{"compound": "monoclinic Hf₄Nb₂Sn₃C₃", "space_group": "C2/c", "method": "r²SCAN", "volume per atom [Å³ per atom]": 16.7}
{"compound": "cotunnite-type SnCl2", "space_group": "Pnma", "method": "rVV10", "volume per atom [Å³ per atom]": 26.4, "measured": "volume = 26.49 Å³/atom (diffraction)"}
{"compound": "tetragonal Al₂BAs₃", "space_group": "I4̄m2", "system": "-0.75% biaxial strain in the (001) plane", "method": "PET-OMAD-S+D3(BJ) (machine-learned potential)", "volume per atom [Å³ per atom]": 18.9}
{"compound": "Ni2SbAs", "space_group": "Pbcm", "method": "r²SCAN", "volume per atom [Å³ per atom]": 15.6}